First-principles data

At the r2SCAN+rVV10 level, Al$_{2}$TeS$_{4}$ [#136] shows an atomic volume of 24 Å3/atom.
At the DFT-PBEsol level, SiO$_{2}$ [#141] shows an atomic volume of 9 Å3/atom. As measured, SiO2 (P3221) has a volume of 13.03 Å³/atom (diffraction).
According to DFT (r2SCAN), Ce$_{2}$Pt$_{2}$In [#127] has an atomic volume of 24 Å3/atom.
At the DFT (r2SCAN) level, LiCaFeAs$_{2}$ [#10] shows an atomic volume of 20 Å3/atom.
According to DFT (r2SCAN), CaTaO3 [Pnma] has an atomic volume of 12 Å3/atom.
At the r2SCAN+U level, LiFeSiO$_{4}$ [#7] shows an atomic volume of 12 Å3/atom.
At the DFT (r2SCAN) level, hcp Mg [P63/mmc] (+4.5% biaxial strain in the (10-10) plane) shows an atomic volume of 24 Å3/atom. As measured, unstrained Mg (P63/mmc) has a volume of 23.79 Å³/atom (diffraction).
According to DFT (r2SCAN), rock-salt CaSe has an atomic volume of 26 Å3/atom.
At the DFT-PBEsol level, rock-salt PbSe [#225] shows an atomic volume of 28 Å3/atom. Experiment gives it a volume of 28.45 Å³/atom (120 K, diffraction).
At the r2SCAN+rVV10 level, RbSbB6O12 [R-3] shows an atomic volume of 13 Å3/atom.
At the DFT (r2SCAN) level, MnPtGe2O6 [Cmmm] shows an atomic volume of 10 Å3/atom.
At the DFT-PBE level, La$_{2}$Pt$_{2}$In [#127] shows an atomic volume of 25 Å3/atom.
At the DFT (r2SCAN) level, Rb$_{2}$MoO$_{3}$F$_{2}$ [#6] shows an atomic volume of 20 Å3/atom.
At the PBEsol+D3(BJ) level, 2H-SiC [P63mc] (+1% biaxial strain in the (0001) plane) shows an atomic volume of 10 Å3/atom. Measurements on unstrained SiC (P63mc) find a volume of 10.34 Å³/atom (diffraction).
At the DFT-PBEsol level, TaMo2CN2 [P-6m2] shows an atomic volume of 10 Å3/atom.
At the PET-OMAD-S (machine-learned potential) level, Ga2AlAs2Sb [I-4m2] shows an atomic volume of 25 Å3/atom.